DFT results

| crystal | space group | system | theory | remark | result | measured |
|---|---|---|---|---|---|---|
| In2Zn2Au4Sc3 | P-3m1, No. 164 | - | r2SCAN meta-GGA | - | bandwidth of hyperbolic dispersion 0.00 eV; avg. Im ε_inter for λ from 800 to 2500 nm 41 | - |
| ZnRh5Mg2B2 | P4/mbm, No. 127 | neutral missing Zn atom, under zinc-rich conditions | r2SCAN meta-GGA | - | defect formation enthalpy ΔH_f 2.5 eV | - |
| TiGd2O5 | Pnma, No. 62 | - | HSE06, on the structure from r2SCAN+U | - | electronic part of the relative permittivity (ε_el) 3.99 | - |
| Bi2LuO4Cl | P4/mmm, No. 123 | - | r2SCAN meta-GGA | without LO-TO splitting | highest Γ-point phonon frequency 559 cm-1 | - |
| GaZnAgTe3 | Cm, No. 8 | - | r2SCAN+rVV10 and r2SCAN | - | average electronic permittivity ε_el 9.46 | - |
| 2D heterostructure phosphorene/GaSe | - | - | r2SCAN+rVV10 | - | binding energy between the layers 15.7 meV/Å^2; interlayer distance d 3.54 Å; interface dipole Δ 0.105 eV | - |
| Pd2RhNb | P4/mmm, No. 123 | - | r2SCAN meta-GGA | - | electric field gradient V_zz at Nb 1.07 ×10²¹ V/m²; quadrupole asymmetry parameter for niobium 0.00; modulus of the niobium nuclear quadrupole coupling e²Qq/h 8.30 MHz; highest Nb NQR frequency 1.38 MHz; electric field gradient V_zz at Rh -7.25 ×10²¹ V/m²; quadrupole asymmetry parameter for rhodium 0.00 | - |
| ordered HgSe0.8S0.2 | R3m, No. 160 | - | r2SCAN+rVV10 | - | G 12.5 GPa; Young's modulus of elasticity 34.8 GPa; Poisson's ratio ν 0.39; crystallographic density D_x 7.93 g cm⁻³; hydrostatic bulk modulus 54.7 GPa; elastic anisotropy (universal index) 1.8 | - |
| In2NSb | Pmc21, No. 26 | - | r2SCAN+SOC | - | near-Fermi-level density of states (DOS, window half-width ≈ 0.2 eV) 0.176 states/eV per atom | - |
| Rh3CoV2 | Cmmm, No. 65 | - | r2SCAN meta-GGA | - | normalized volume derivative of the magnetic moment, (V/M)(dM/dV) 2.82; hydrostatic bulk modulus 223 GPa | - |
| Hf2TaB6 | P6/mmm | (10-13) surface | r2SCAN meta-GGA | - | surface formation energy 2.5 J/m2 | - |
| BiSr2BaI2Br | P4/mmm, No. 123 | - | r2SCAN meta-GGA | - | G 14 GPa; Young's modulus of elasticity 36 GPa | - |
| antiperovskite Ca3GeN(210) slab | - | top layer a half layer of Ca2N, then CaGe | r2SCAN meta-GGA | - | direction-averaged surface stress (tensile positive) -0.5 N/m | - |
| TeCl4 | C2/c, No. 15 | - | DFT-LDA | - | average volume per atom 27 Å3/atom | volume 29.59 Å³/atom (173 K, diffraction) |
| Na6RbSbO6 | R-3m, No. 166 | - | r2SCAN meta-GGA | - | average volume per atom 14 Å3/atom | - |
| Sn2AgPt | P-3m1, No. 164 | - | r2SCAN meta-GGA | - | Bader volume averaged over Pt sites 23.2 Å3; Bader volume averaged over Ag sites 20.3 Å3; Bader volume averaged over Sn sites 21.8 Å3 | - |
| In2CuAsTe2 | I-4m2, No. 119 | - | vdW-DF2 | - | min. optical phonon freq. at Γ (imag. as negative) 36.07 cm-1 | - |
| PtAg4Zn5 | P4/mmm | - | r2SCAN meta-GGA | - | E_f -0.1 eV per atom | - |
| MgRh2Si | Fm-3m | - | HSE06 hybrid DFT | - | near-Fermi-level density of states (DOS, window half-width ≈ 0.2 eV) 0.185 states/eV per atom; mean carrier speed at the Fermi energy 6.769 10⁵ m/s | - |
| SnBr2I2 | C2/c | - | rVV10 | - | min. optical phonon freq. at Γ (imag. as negative) 20.64 cm-1 | - |
| BiSr3As | Pmmn, No. 59 | - | HSE06 + SOC | - | undoped Seebeck coefficient at 600 K in the density-of-states scattering model -649 uV/K; undoped Seebeck coefficient at 900 K in the density-of-states scattering model -394 uV/K | - |
| CdLi2Cs2F6 | C2/m, No. 12 | - | HSE06 hybrid DFT | - | calculated E_g (direct) 7.25 eV; calculated E_g^SOC 7.24 eV | - |
| ZnGaAlTe4 | I-4 | (001) surface, ending in half a plane of Ga over 2 Te, from the bulk band edges | r2SCAN+rVV10 | - | surface ionisation energy 5.2 eV | - |
| PtZrHf2Se7Te | Pm, No. 6 | - | DFT-LDA | doubtful: it includes the strain energy of another functional's geometry | E_f -1.0 eV per atom | - |
| Ag2MgSnS4 | P-42m | - | HSE06 with spin-orbit coupling where it matters, averaged at 300 K, over all directions | - | average hole effective mass (HSE06) 1.20 m₀ | - |
| Cu2GaAlTe4 | I-42m | - | r2SCAN+rVV10 | - | Cu RMS displacement per axis at 298 K 0.125 Å; Ga RMS displacement per axis at 298 K 0.107 Å; Al RMS displacement per axis at 298 K 0.106 Å; Te RMS displacement per axis at 298 K 0.101 Å | - |
| AcInP2O8 | P-3, No. 147 | - | r2SCAN meta-GGA | - | energy above the hull (EAH) 30 meV atom⁻¹; cohesive energy per atom 5.71 eV per atom; crystallographic density D_x 5.51 g cm⁻³; formation energy with SOC -2.759 eV per atom | - |
| VTeS | C2/m, No. 12 | - | r2SCAN+rVV10 | - | calculated band gap energy E_g of the free-standing monolayer 0.00 eV | - |
| alpha-quartz-type GaAsO4 | P3121 | holes | r2SCAN + SOC | The holes are so heavy that they may hop rather than move in bands, which the calculation assumes | highest power factor normalised by the relaxation time at room temperature 12 ×10¹⁰ W/(m K² s); highest power factor normalised by the relaxation time at 600 K 11 ×10¹⁰ W/(m K² s); highest power factor normalised by the relaxation time at 900 K 9.9 ×10¹⁰ W/(m K² s) | - |
| CrHf2N | Immm, No. 71 | same cell size and shape as Hf2TiN | r2SCAN meta-GGA | - | min. optical phonon freq. at Γ (imag. as negative) 121.7 cm-1 | - |
| defect chalcopyrite HgGa2Te4 | I-4 | - | AMSET without the carriers' screening of phonons (r2SCAN's bands fitted to HSE06's, with spin-orbit coupling) | - | μ_e (AMSET, 300 K) 311 cm2/V·s; maximum n-type power factor at room temperature (AMSET) 13.3 μW/(cm K²); thermoelectric power from AMSET for 10¹⁹ electrons/cm³ at room temperature -190 uV/K; maximum figure of merit zT under electron doping at room temperature using an assumed lattice thermal conductivity 0.29; second-best-axis μ_n at room temperature computed with AMSET 342 cm2/V·s; Fröhlich scattering rate for electrons in the pristine material at room temperature 28.8 per ps | - |
| CaB2C2 | I4/mcm, No. 140 | - | HSE06 hybrid DFT | - | E_f -0.4 eV per atom | - |